tetragonal Tb₂Ir₅P₂ in No. 123 | r²SCAN (remark: 4f moments left out) | magnetic moment 0.00 μB per atom
tetragonal EuPb₂Bi in No. 123 | r²SCAN+rVV10 | colour CIELAB (L*) 89 | colour CIELAB (a*) -2 | colour CIELAB (b*) 4 | colour CIELAB (C*) 5
trigonal TaNiP₈ in No. 163 | r²SCAN | states at Fermi level with spin-orbit coupling 0.38 per eV per atom | cohesive energy with spin-orbit coupling 4.24 eV/atom
BiPdTeO6 in P-31c | r²SCAN and HSE06 | strongest infrared line 446 cm-1 | strongest infrared line's intensity 3097 km/mol | total infrared intensity 8085 km/mol | highest polar longitudinal frequency 658 cm-1
3R-AgNiO2 in R-3m | r²SCAN (remark: the magnetic order is undecided) | largest atomic moment 0.98 μB | magnetisation 0.26 T | size of the spin polarisation at Fermi level 100 % | lead of parallel spins over the best other order 1 meV per magnetic atom; vs measured: AgNiO2 (2H hexagonal, charge-ordered sqrt3 x sqrt3 cell, P6322): ordered moment = 1.522 μB (for Ni, 4 K, neutron powder diffraction)
CrPd6Zn5 in Cmmm | r²SCAN | volume 14.1 Å³ per atom
monoclinic In₆PBi₂Sb₃ in No. 8 | MS1 | density of states within about 0.4 eV of the Fermi level 0.088 states/eV per atom
cubic AgIr₂S₄ in No. 227 | r²SCAN | colour CIELAB (L*) 62 | colour CIELAB (a*) 0.00 | colour CIELAB (b*) -6 | colour CIELAB (C*) 6